Computed values

When ordered NiGe<sub>0.5</sub>Si<sub>0.5</sub> (space group P2<sub>1</sub>/m) is calculated with hybrid DFT (HSE06), the calculated band gap is 0.00 eV.
When rhombohedral BN (at 1.5 GPa) is calculated with hybrid DFT (HSE06), the calculated band gap is 5.33 eV. As measured, BN (3-layer polytype, R3m) at ambient pressure has an optical gap of 5.95 eV (8 K, micro-photoluminescence).
We ran OFR2 on Pb<sub>5</sub>C<sub>4</sub>Ge (space group I-4m2) ((001) plane strained biaxially by +0.5%) and found that its calculated band gap is 0.00 eV.
When FrCo3O6 (space group C2/m) is calculated with hybrid DFT (HSE06), the calculated band gap is 2.65 eV.